Calculated properties

r2SCAN+rVV10 predicts that BiSiTe₃ in P-31m, #162 has a bulk modulus of 23 GPa. r2SCAN predicts that MgAg₂ZnAl intermetallic in P3m1, #156 has a bulk modulus of 80 GPa. r2SCAN predicts that ordered Hf₀.₅Zr₀.₅AsS in Imm2, #44 has a bulk modulus of 110 GPa. r2SCAN predicts that alpha-TiO in C2/m has a bulk modulus of 208 GPa. r2SCAN predicts that strontium calcium silver silicide (SrCaAgSi₃) in Fmmm, #69 has a bulk modulus of 65 GPa. PET-OMAD-S (machine-learned potential) gives Ti5Al3C in P63/mcm a bulk modulus of 108 GPa. PET-MAD-S 1.6 (machine-learned potential) gives ordered Sn₀.₅Ge₀.₅Se₂ in P-42c, #112 a bulk modulus of 24 GPa. MACE-MPA-0 (machine-learned potential) predicts that Nb₂W₃C₂N₃ in P-6m2, #187 has a bulk modulus of 325 GPa. SevenNet-l3i5 (machine-learned potential) predicts that NiCu5 in Cmmm (at 5 GPa) has a bulk modulus of 188 GPa. r2SCAN predicts that cadmium tin oxide (Cd₂Sn₃O₈) in P4₃32, #212 has a bulk modulus of 116 GPa. r2SCAN predicts that Ti₄CBi₂ in I4/mmm, #139 has a bulk modulus of 84 GPa. r2SCAN predicts that zinc zirconium molybdenum nitride (Zn₂ZrMo₄N₈) in P2/m, #10 has a bulk modulus of 267 GPa. r2SCAN+rVV10 gives Ba₅Nb₃O₁₂F in P6₃/m, #176 a bulk modulus of 63 GPa. r2SCAN predicts that Y4MgAg3 in Pmmm has a bulk modulus of 63 GPa. r2SCAN predicts that Cu2ZnSiSe2S2 in C2 has a bulk modulus of 80 GPa. In experiments on ZrB2 (P6/mmm), the bulk modulus is 240.1 GPa (single crystal, 300 K, rectangular parallelepiped resonance). r2SCAN0 predicts that AlB2-type ZrB₂ has a bulk modulus of 255 GPa. r2SCAN predicts that La₇Rh₅ intermetallic in C2/m, #12 has a bulk modulus of 43 GPa. r2SCAN predicts that Re2SbO6 in C2/c has a bulk modulus of 162 GPa. r2SCAN gives yttrium aluminum germanide (Y₂AlGe₆) in C2/m, #12 a bulk modulus of 82 GPa. r2SCAN+rVV10 predicts that PdGeSe in P213 has a bulk modulus of 114 GPa. r2SCAN predicts that TiVGeSi₃ in P3₁12, #151 has a bulk modulus of 159 GPa. r2SCAN gives CaGa5O8 in F-43m a bulk modulus of 168 GPa. r2SCAN predicts that lanthanum silver aluminum sulfide (La₂AgAlS₅) in Cmc2₁, #36 has a bulk modulus of 66 GPa. In experiments on BaTiO3 (R3m), the bulk modulus is 124 GPa (rhombohedral perovskite, 175 K, high-pressure neutron powder diffraction). PBEsol gives rhombohedral BaTiO₃ a bulk modulus of 123 GPa.